When triclinic KUH2Br8 (P-1) is calculated with r2SCAN+rVV10, the volume per atom is 31.8 A^3/atom.

When orthorhombic tantalum hydride TaH (Cccm) is calculated with r2SCAN meta-GGA, the electron-phonon coupling parameter is 0.288 and the electron mean free path at 300 K is 16.40 nm.

We ran r2SCAN+rVV10 on monoclinic C9H11NO3S (P2_1/m) and found that its E_hull is 226 meV/atom, its cohesion energy is 4.72 eV per atom and its theoretical density is 1.45 g cm⁻³.

When tetragonal strontium lanthanum oxide Sr3La2O5 (I4/mmm) is calculated with r2SCAN meta-GGA, the volume per atom is 17.1 A^3/atom.

When V2RuIr (Cmcm) is calculated with r2SCAN meta-GGA, the magnetization M is 0.00 μB per atom.

We ran r2SCAN meta-GGA on orthorhombic lanthanum copper hafnium nitride LaCuHf2N4 (Cmcm) and found that its shortest Cu–N distance is 1.96 angstrom, its shortest Hf–N distance is 2.12 angstrom and its shortest La–N distance is 2.42 angstrom.

We ran r2SCAN+D3 on Magnéli phase V5O9 (P-1) and found that its formation energy is -2.67 eV per atom. As measured, it has a formation enthalpy of -3393 kJ/mol (powder, 298.15 K, combustion calorimetry).

When TbNi4Si (Cmmm) is calculated with r2SCAN meta-GGA, the Drude plasma frequency is 4.5 eV, the vF,rms is 0.42 ×10⁶ m/s, the logarithmic moment ωln of the Eliashberg function is 20 meV, the λ-weighted rms phonon frequency √⟨ω²⟩ is 24 meV, the product λ⟨ω²⟩ of electron-phonon coupling strength and mean-square phonon energy is 160 meV² and the phonon energy at which the cumulative electron-phonon coupling λ(ω) reaches half its total is 19 meV.

We ran r2SCAN meta-GGA on the (B_Be–V_Be) defect complex in wurtzite BeO (P6_3mc) (remark: some electrons of B_Be–v_Be(-5) may be the host's own; B_Be–v_Be(-5) may not be converged) and found that its metastable trap level Et − Ev (5−/4−) is 8.41 eV.

We ran LAK on a neutral Al vacancy (site 3 of 3) in CuAl5 (P-6m2) (24-atom cell) and found that its mean density of states in a window of roughly ±0.4 eV centred on EF is 0.376 states/eV per atom.

We ran r2SCAN meta-GGA on the (N_O–S_O) defect complex in alpha-quartz SiO2 (remark: the host may rearrange around N_O–S_O(+3); N_O–S_O(+3) may not be converged; the host may rearrange around N_O–S_O(+2)) and found that its trap level Et − Ev (2+/3+) is -0.64 eV.

We ran BLYP on trigonal TaWSi2C4 (P3m1) and found that its volume per atom is 12.5 A^3/atom.

When Au5Al2Bi (Immm) is calculated with r2SCAN meta-GGA, the bismuth 6p occupation number per atom is 3.4 and the band center ε_6p − EF of occupied Bi states is -3.53 eV.

When monoclinic TiAu8Zn2 intermetallic (C2/m) is calculated with r2SCAN meta-GGA, the magnetization M is 0.00 μB per atom.

We ran r2SCAN and r2SCAN+rVV10 on LaGaSe2 (Cm) and found that its highest polar LO phonon frequency is 241 cm^-1.

When rhombohedral Ba2Mg(BO3)2 (R-3m) is calculated with HSE06 hybrid DFT, the volume per atom is 12.5 A^3/atom. In the lab, it shows a volume of 12.38 Å³/atom (diffraction).